Calculated properties

Q: What does DFT-HSE06 give for Rb2UO2F4 (C2/m)?
A: The computed band gap is 5.0 eV.

Task: estimate the DFT-r2SCAN result for La3Ag9Al2 intermetallic (Immm).
Answer: computed band gap 0.0 eV

In the lab, Dy2O3 (Ia-3) shows a band gap of 5.0 eV.
Q: What does DFT-HSE06 give for Dy2O3 (R-3c) (remark: 4f levels left out)?
A: The computed band gap is 5.8 eV.

In experiments on NaBr (Fm-3m), the optical gap is 6.7 eV (lowest absorption peak).
Task: estimate the TASK result for sodium bromide (P4_2/mnm).
Answer: computed band gap 7.7 eV

Q: What does DFT-HSE06 give for lanthanum copper oxide (LaCuO3) (Pnma)?
A: The computed band gap is 1.7 eV.

Task: estimate the DFT-HSE06 result for potassium iron sulfide (KFe2S2) (I4/mmm).
Answer: computed band gap 1.4 eV

Task: estimate the DFT-HSE06 result for BaFe2Nb4O14 (P-1).
Answer: computed band gap 4.0 eV

Task: estimate the GW (G₀W₀@HSE06) result for ordered Cd0.25Hg0.5Zn0.25S (Cm) (-1.5% strain along [100], no Poisson relaxation).
Answer: computed band gap 1.5 eV

In experiments on BaCrO4 (Pnma), the band gap is 2.63 eV (powder, UV-visible diffuse reflectance).
Task: estimate the DFT-HSE06 result for BaCrO4 (Pnma) (on the r2SCAN structure).
Answer: computed band gap 4.4 eV

Task: estimate the DFT-HSE06 result for palladium indium antimonide (Pd6InSb) (P-6m2).
Answer: computed band gap 0.0 eV

Task: estimate the DFT-PBEsol result for BaSI (Immm).
Answer: computed band gap 2.2 eV

Task: estimate the DFT-HSE06 result for Pb7S5Se2 (R3m).
Answer: computed band gap 1.5 eV